DFT results

CaAuO2 [C2/m] was studied in GGA-PBEsol (remark: without LO-TO splitting), where its top optical phonon equals 590 cm-1.

Al substituting for S in Y2CuS2Te2O14 [P-1] (1 in 6) was studied in HISS, where its calculated widest gap near the Fermi level equals 2.140 eV, its calculated gap between filled and empty levels equals 2.041 eV, its net spin moment of the cell equals 0.000 μB and its largest spin moment on one atom equals 0.262 μB.

Zr2V3Ir [R-3m] was studied in HSEsol, where its lowest optical phonon at the zone centre (negative if imaginary) equals 158.2 cm⁻¹.

Within HSE06 hybrid DFT, a neutral Ni vacancy (next to 2 Ca and 10 Ni) in CaNi8 [I4/mmm] (27-atom cell) is found to have a net spin moment of the cell of 16.95 μB and a largest spin moment on one atom of 0.957 μB.

Sr2IrSnN [P4/mmm] was studied in r2SCAN meta-GGA, where its resistivity times mean free path along worst axis equals 16.3 ×10⁻¹⁶ Ω m².

Within r2SCAN meta-GGA, VCrGa [C2/m] is found to have a states at the Fermi level of 0.38 per eV per atom.

MgAgInGa [R3m] was studied in r2SCAN meta-GGA, where its mean Bader charge (Mg) equals 1.55 e, its mean Bader charge (Ag) equals -0.86 e, its mean Bader charge (In) equals -0.16 e and its mean Bader charge (Ga) equals -0.52 e.

Within GGA-PBEsol, Ti5Ga [Cmmm] (uniaxial strain ε = +1% along [001]) is found to have a lowest optical phonon at the zone centre (negative if imaginary) of 159.7 cm⁻¹.

Within r2SCAN meta-GGA, Ti3NbAl2C2 [P3m1] is found to have a phonon-limited resistivity at 300 K along the best direction in r2SCAN, with any correction for spin-orbit coupling of 15.53 μΩ cm.

Within r²SCAN with HSE06 band edges, Al on Ti's site in Ba4PtTi2O10 [Cmce] is found to have an emission width at 300 K (electron capture at charge 0) of 0.57 eV.

Mn4Fe2Pt2PdNi [I4mm] was studied in r2SCAN meta-GGA, where its net moment equals 2.37 μB/atom.

P-3m1 CaO2H2(0001) on P-3m1 ZrS2(0001) was studied in r²SCAN+rVV10 with HSE06 band edges, where its valence offset (film less substrate) equals 0.482 eV and its conduction offset (film less substrate) equals 4.95 eV.

C3BrN [P2_1/m] (at a pressure of 2 GPa) was studied in rev-vdW-DF2 (remark: doubtful), where its hole mass (harmonic mean over directions) equals 1.138 m_e.

brannerite-type zinc metavanadate was studied in r2SCAN meta-GGA, where its elastic constant (C46) equals -9.3 GPa.

Nb [Fddd] was studied in PET-OMAD-S (machine-learned potential), where its volume equals 17.8 Å³/atom. Measurements on Nb (Im-3m) find a volume of 18.56 Å³/atom (diffraction).

The (0 0 1) facet of ScMg5In2 [Amm2] (2 Mg termination above MgIn) was studied in r2SCAN meta-GGA, where its work function equals 3.62 eV.

Within r²SCAN+rVV10, TlGaO3 [P63/mmc] is found to have an energy of formation of -1.47 eV/atom.

Within r²SCAN+rVV10, Na2Ca(O2)2 [Immm] is found to have a density of 2.45 g/cm³, an energy above competing phases of 76 meV/atom and a cohesive energy of 3.87 eV/atom.

Within r²SCAN+rVV10, TiTaBi [P4/nmm] is found to have an exfoliation energy of 33.2 meV/Å², an exfoliation energy of 64 meV/atom, a layer states at Fermi level of 0.81 per eV per atom, a layer work function of 4.23 eV and a layer thickness between outermost nuclei of 8.04 Å.

ScMg2 [I41/amd] was studied in r2SCAN meta-GGA, where its energy of formation equals -0.01 eV/atom.

CsK2TeF [P4/mmm] was studied in r²SCAN+rVV10, where its field gradient Vzz (Cs) equals -5.00 ×10²¹ V/m², its field gradient's asymmetry (Cs) equals 0.00, its quadrupole coupling size (Cs) equals 0.415 MHz, its highest NQR line (Cs) equals 0.089 MHz, its field gradient Vzz (K) equals -1.71 ×10²¹ V/m² and its field gradient's asymmetry (K) equals 0.00.

Within r2SCAN meta-GGA, KCuFeS2 [I-4m2] is found to have a net moment of 0.00 μB/atom.

The (001) surface of InNiO3 [Pnma] (10.2 Å film) was studied in MACE-MPA-0 (machine-learned potential), where its surface energy equals 1.31 J/m2.

MgSbSe2Br [C2/m] was studied in r²SCAN+rVV10, where its mean electron mass equals 0.36 m_e.

Within r²SCAN+rVV10, amorphous Ta61Al22Si17 oxide (remark: a learned potential made the glass) is found to have a density of 5.952 g/cm³, a Young's modulus of 88.752 GPa, a mean coordination of the cations of 5.000, a mean bond length of 1.874 Å and a formation energy of -3.023 eV/atom.

Within r²SCAN+rVV10, tungsten(VI) nitride chloride (WNCl3) [P-1] is found to have an energy above hull of 3 meV/atom, a cohesive energy of 4.39 eV/atom, a density of 4.09 g/cm³ and a formation energy with spin-orbit coupling of -0.956 eV/atom.

RbGdF4 [P4/mmm] was studied in r2SCAN meta-GGA, where its electron mass (in the ab plane) equals 19 m_e.

Within r2SCAN meta-GGA, NaRaIrH6 [F-43m] is found to have an energy above hull of 0.0 meV/atom, a cohesive energy of 3.21 eV/atom, a density of 5.85 g/cm³ and a formation energy with spin-orbit coupling of -0.579 eV/atom.

Within HSE06 hybrid DFT, RbK2ReO4 [I-4] (at 5 GPa) is found to have a calculated band gap of 3.66 eV.

monoclinic CsCoPO4 was studied in HSE06 hybrid DFT, where its sizes of the largest moments within atomic spheres (Co) equals 2.53 μB.

ScHf2P3 [Pnma] was studied in r2SCAN meta-GGA, where its states at Fermi level with spin-orbit coupling equals 0.36 per eV per atom and its cohesive energy with spin-orbit coupling equals 5.87 eV/atom.

Rb2HfI4Br2 [I4/mmm] was studied in r²SCAN+rVV10, where its energy above hull equals 8 meV/atom, its cohesive energy equals 3.44 eV/atom, its density equals 4.82 g/cm³ and its formation energy with spin-orbit coupling equals -1.529 eV/atom.